When rhombohedral B<sub>6</sub>C [R-3m] is calculated with HSE06 (remark: without LO-TO splitting), the top optical phonon is 1242 cm⁻¹.
When amorphous Al<sub>0.7</sub>B<sub>0.3</sub>O<sub>0.91</sub>N<sub>0.39</sub> on top of GaN is calculated with r2SCAN with hybrid band edges (remark: a learned potential made the glass; this method failed a lab check: barrier for electrons), the electron barrier is 2.866 eV.
We ran PBE0+SOC on triclinic MgIn2SeSTe2 [P1, no. 1] (P1 configuration, 67% heteroatomic pairs) and found that its calculated band gap is 2.48 eV.
Experimentally, BaCN2 (tetragonal, I4/mcm) has a bulk modulus of 69 GPa (powder, 300 K, high-pressure synchrotron X-ray diffraction in diamond anvil cell). When BaCN2 [R-3c] is calculated with r2SCAN, the calculated least direct gap slope with log volume is 0.42 eV and the hydrostatic bulk modulus is 33.1 GPa.